Formula  Space group  System  Method  Result  experiment
C15 SrIr2  -  -  PBEsol  density of states within about 0.2 eV of the Fermi level 1.006 states/eV per atom; Drude plasma energy (mean over directions) 3.382 eV; resistivity times mean free path, ρλ (mean over directions) 13.18 10⁻¹⁶ Ω m²  -
C  Fd-3m  +0.8% biaxial strain in the (001) plane  PBE0  theoretical band gap 5.79 eV  unstrained C (diamond, Fd-3m): band gap = 5.5 eV
AuInCl4  P21/c  -  HSE06  theoretical least direct gap 3.07 eV  -
TiO2-II  Pbcn  -  PBE  static dielectric constant 81.7  TiO2 (rutile, P42/mnm): static permittivity = 173 (single crystal, along the principal crystal axis)